Crystal; Symmetry; Case; Functional; Remark; Result; lab value
ScAlN2; P-4m2; -2.4% biaxial strain in the (001) plane, other dimensions held; r2SCAN+rVV10; -; "energy relative to the unstrained cell 17.66 meV/atom; mean in-plane stress, positive in tension -9.890 GPa"; -
TaBiSe4; Cmmm, #65; -; HSE03; -; calculated band gap 0.00 eV; -
AlInMgTe4; I-4, #82; -; HSEsol; -; "calculated least direct gap 2.39 eV; density 4.80 g/cm³"; -
AlMnZr; P63/mmc, #194; -; r2SCAN meta-GGA; -; "density 5.37 g/cm³; cohesive energy 4.54 eV/atom; states at Fermi level 0.41 per eV per atom"; -
BeLi6O4; Pban, #50; temperature: 300, bands: hse06, carriers: holes, doping: 19; perturbation theory (r2SCAN); -; electronic permittivity, as AMSET was given it 2.8; -
Zn2Ca3SrN4; Amm2, #38; -; DFT (PBEsol); doubtful; hole mass (harmonic mean over directions) 0.762 m_e; -
mercury(II) oxide; C2/c, #15; -; r2SCAN+D4; -; formation energy -0.41 eV per atom; HgO (montroydite (red, orthorhombic), Pnma): formation enthalpy -90.83 kJ/mol (298.15 K)
In2CS; R3m, #160; -; DFT (PBE); without LO-TO splitting; highest zone-center phonon 512 cm⁻¹; -
Si2GeSn; P-4m2, #115; biaxially strained by -1% in the (001) plane; DFT-LDA; -; "energy relative to the unstrained cell 1.938 meV/atom; mean in-plane stress, positive in tension -1.318 GPa"; -
Nb2S3Se; P3m1, #156; -; GFN1-xTB (tight binding); -; lowest optical phonon at the zone centre (negative if imaginary) -47.48 cm⁻¹; -
dicesium disulfide; Pa-3, #205; -; r2SCAN+rVV10; -; "density 3.18 g/cm³; energy above competing phases 83 meV/atom; cohesive energy 3.00 eV/atom"; Cs2S2 (Immm): density 3.83 g/cm³
AuCaCl3; P2/m, #10; gap: HSE06, wavelength: 589, thickness: 500; an independent-particle absorption spectrum (r2SCAN+rVV10, shifted to HSE06's gap); -; "calculated height of the onset of absorption above the band gap 0.58 eV; refractive index at 589 nm 1.81; birefringence at 589 nm 0.186"; -
MgThN2; R-3m; -; HSE06 hybrid DFT; -; calculated band gap 2.44 eV; -
CrTl2Br4; P4/mmm, #123; -; r2SCAN meta-GGA; -; volume 35.4 Å³ per atom; -
Ti3Te; Pm-3n, #223; -; r2SCAN+rVV10; -; "width of the hyperbolic range of photon energy 0.00 eV; chroma C* 2; lightness L* 80; redness a* 1; yellowness b* 2; least plasma energy over polarisations 3.55 eV"; -
BVO; Cc, #9; without spin polarization; r2SCAN+D3; -; volume 12.4 Å³ per atom; BiVO4 (Pbcn): volume 13.51 Å³/atom (diffraction)
pyrite-type NiAs2; Pa-3; -; DFT (PBE); -; density of states within about 0.4 eV of the Fermi level 0.286 states/eV per atom; -
RhPtO3F; Pm, #6; -; r2SCAN meta-GGA; -; volume 10.9 Å³ per atom; -
PaTlO4; P-4m2, #115; -; DFT (PBEsol); -; density 10.43 g/cm³; -
NaCl-type scandium monoselenide; -; -; DFT-LDA; -; "density of states within about 0.2 eV of the Fermi level 0.550 states/eV per atom; mean Fermi velocity 7.113 10⁵ m/s"; -
C5H10N2S2; C2/c; -; r2SCAN+D4; -; "density 1.59 g/cm³; energy above competing phases 207 meV/atom"; -
lanthanum sulfide iodide; Pmmn, #59; -; r2SCAN, of the electrons alone, at long wavelengths; -; "birefringence 0.197; refractive index 2.059"; -
ZrNi2Si2; Fmmm; -; PET-OMAD-S (machine-learned potential); -; "shear modulus (Hill average) 67.25 GPa; Young's modulus (Hill average) 177.9 GPa; highest zone-centre vibration of the computed cell 492.1 cm⁻¹; Poisson's ratio (Hill average) 0.323; longitudinal speed of sound in a polycrystal 6.266 km/s; transverse speed of sound in a polycrystal 3.204 km/s"; -
CrHfGe; I4/mmm, #139; without spin polarization; r2SCAN meta-GGA; -; "density 10.59 g/cm³; cohesive energy 4.96 eV/atom; states at Fermi level 0.52 per eV per atom"; -